First-principles data

Ti3Ru2Au [P4/mmm] was studied in r2SCAN, where its bulk elastic modulus equals 195 GPa.
Within r2SCAN, Y₃Ag₂Sn₄ [C2/m] is found to have an unscreened Drude plasma energy of 3.01 eV, a smallest eigenvalue of the unscreened plasma frequency tensor of 2.44 eV, a lowest plasmon frequency of 13.06 eV, a total solar absorptance of an opaque surface of 48 %, a visible transmittance T_vis at a film thickness of 10 nm of 22 % and a hyperbolic spectral bandwidth Δ(ħω) of 0.00 eV.
Nb₃S₄ [P6₃/m] was studied in r2SCAN, where its a-axis thermal pressure coefficient at 300 K equals 2.1 MPa/K, its ∂Pb/∂T at constant strain at 300 K equals 2.1 MPa/K and its thermal pressure coefficient along the c axis at 300 K equals 2.7 MPa/K.
A fluorine-for-sulfur substitution in ordered Mg₀.₂₅Hg₀.₇₅S [P4̄3m] (under the most favorable growth conditions for the defect) was studied in r2SCAN+rVV10 with HSE06 band edges, where its defect formation energy at the valence band maximum (q = +1) equals 0.36 eV, its defect formation energy at the valence band maximum (q = 0) equals 1.72 eV and its defect formation energy at the valence band maximum (q = -1) equals 3.10 eV.
Within r2SCAN, terbium disulfide (TbS₂) [P2₁/c] (remark: 4f levels left out) is found to have an energy above the convex hull of 0.0 meV/atom and a ρ of 6.08 g/cm^3.
Within PBEsol, AgHgSI [Pmma] (remark: doubtful: it relaxed to a cell whose proportions differ from the given one's by over 8%) is found to have an orientationally averaged effective hole mass (harmonic average) of 1.127 mₑ.
La₂Pd₆As₃ [P6̄2m] was studied in r2SCAN, where its As 4s PDOS per atom integrated over occupied states equals 1.5, its mean energy of the filled arsenic 4s states measured from the Fermi level equals -11.99 eV, its As 4p PDOS per atom integrated over occupied states equals 3.6 and its mean energy of the filled arsenic 4p states measured from the Fermi level equals -4.16 eV.
As measured, SmOF (phase not stated) has a refractive index of 1.82 (at 589 nm). Within r2SCAN shifted to the HSE06 gap, samarium oxyfluoride (SmOF) [Pnma] is found to have a refractive index along the a axis at 589 nm of 1.87, a refractive index n along [010] at λ = 589 nm of 1.87 and a refractive index n in the crystallographic c direction at λ = 589 nm of 1.88.
Within r2SCAN, Pd₈AgBi₂ [C2/m] is found to have a mean net atomic charge of Pd from Bader analysis of -0.17 e, a mean net atomic charge of Ag from Bader analysis of 0.13 e and a mean net atomic charge of Bi from Bader analysis of 0.62 e.
MnNiSi [P6̄2m] was studied in r2SCAN+SOC, where its orbital magnetic moment of nickel with spins along c equals 0.008 μB and its μ_orb of Ni (spins ∥ a) equals 0.008 μB.
Experiment gives CaTe (Fm-3m) a volume of 31.93 Å³/atom (diffraction). Within r2SCAN, calcium telluride (CaTe) [Pmmn] is found to have a mean atomic volume of 47.2 Å^3/atom.
Within MACE-MPA-0 (machine-learned potential), Sc₂ZrNbGe₂ [P4̄m2] is found to have a bulk elastic modulus of 100 GPa.
Within r2SCAN+rVV10 with HSE06 band edges, the Fm3̄m NaH(100)/P2₁/c Ag₂SiS₃(001) heterointerface is found to have a band offset VBM(NaH) − VBM(Ag₂SiS₃) of 0.143 eV and a band offset CBM(NaH) − CBM(Ag₂SiS₃) of 2.53 eV.
AgHg2GaSe4 [I-42m] was studied in HSE06, where its mean atomic volume equals 27.3 Å^3/atom.
NaCa₂AcS₄ [P2/m] was studied in r2SCAN+rVV10, where its energy above the convex hull equals 27 meV/atom, its cohesive energy equals 4.98 eV/atom, its ρ equals 3.84 g/cm^3 and its energy of formation including the spin-orbit interaction equals -2.270 eV/atom.
CsIrPoO₆ [Imma] was studied in r2SCAN, where its Cs 5p PDOS per atom integrated over occupied states equals 6.0, its mean energy of the filled cesium 5p states measured from the Fermi level equals -6.87 eV, its Ir 5d PDOS per atom integrated over occupied states equals 6.1, its mean energy of the filled iridium 5d states measured from the Fermi level equals -4.94 eV, its Po 6p PDOS per atom integrated over occupied states equals 1.4 and its mean energy of the filled polonium 6p states measured from the Fermi level equals -5.67 eV.